Computed values

r2SCAN+rVV10 predicts that Rb4CeY3Te8 (R-3m, #166) has an electron occupation of the 4p subshell per rubidium atom of 6.0, a band center ε_4p − E_VBM of occupied Rb states of -11.78 eV, an electron occupation of the 5d subshell per cerium atom of 1.8, an electron occupation of the 4f subshell per cerium atom of 1.2, a band center ε_4f − E_VBM of occupied Ce states of -0.15 eV and an electron occupation of the 4d subshell per yttrium atom of 1.8.

r2SCAN predicts that PtPb2 (I4/mcm, #140) has a principal EFG component V_zz at the Pb site of 8.03 ×10²¹ V/m².

r2SCAN+U predicts that BaZnCo2F8 (P-1, #2) has a critical temperature for antiferromagnetic order of 5.7 K, a magnetic transition temperature from mean-field theory (MFT) of 15 K, a Curie-Weiss temperature θ_CW of 4.8 K, a magnon energy bandwidth of 4.5 meV, a maximum magnon velocity v_max of 0.57 km/s and a spin-wave velocity along the slowest direction of 0.18 km/s.

HSE06 gives avogadrite (KBF4) an electronic dielectric constant of 1.79, an optical index n of 1.34, an optical anisotropy Δn of 0.002, a reflectance in the transparent region below the gap of 0.021 and an α_el of 4.01 Å³ per formula unit. When KBF4 (Pnma) is measured, the refractive index is 1.3 (avogadrite, at 589 nm) and the size of the birefringence is 0.001.

vdW-DF3-opt2 predicts that Mn3Al2Si3O12 (Ia-3d) has an isotropic shear modulus of 84.8 GPa, a Young's modulus (isotropic average) of 218 GPa, a ν (polycrystalline) of 0.283, an elastic stiffness c11 of 286 GPa, an elastic stiffness c12 of 108 GPa and an elastic stiffness c13 of 108 GPa. Experimentally, it has a shear modulus of 96.3 GPa (Brillouin scattering), a Poisson's ratio of 0.274 (garnet, single crystal, 298 K, Hill average of single-crystal constants, resonance), a C11 of 310 GPa (295 K, Brillouin scattering) and a C12 of 114 GPa (295 K, Brillouin scattering).

r2SCAN+rVV10 predicts that Cs2AsH (Cmcm, #63) has an electron occupation of the 1s subshell per hydrogen atom of 1.1 and a band center ε_1s − E_VBM of occupied H states of -6.15 eV.

PBEsol gives Al2Ga3N3As2 (C2, #5) a mean atomic volume of 15 Å^3/atom.

r2SCAN+rVV10 gives C10H6F2N4 (P-1, #2) a hull distance of 348 meV per atom, an E_coh of 5.21 eV per atom and a calculated density of 1.68 g/cm³.

r2SCAN gives a neutral Ge vacancy in stannite Cu2HgGeS4 (I-42m) (Ge-rich) a defect formation energy without geometry optimisation of 3.86 eV.

CAM-B3LYP predicts that Sn2PtS3Se3 (P3m1, #156) has a calculated minimum direct band gap of 4.484 eV.

r2SCAN gives Ni2GaSi3 (C2221, #20) a modulus of rigidity of 101 GPa, an elastic modulus of 251 GPa, a Poisson's ratio of 0.25, a calculated density of 5.78 g/cm³, a bulk modulus of elasticity of 164 GPa and a Ranganathan–Ostoja-Starzewski anisotropy index of 0.02.

r2SCAN predicts that CsRbGa2As2O7 (Imm2, #44) has a hull distance of 9 meV per atom, an E_coh of 4.35 eV per atom and a calculated density of 4.10 g/cm³.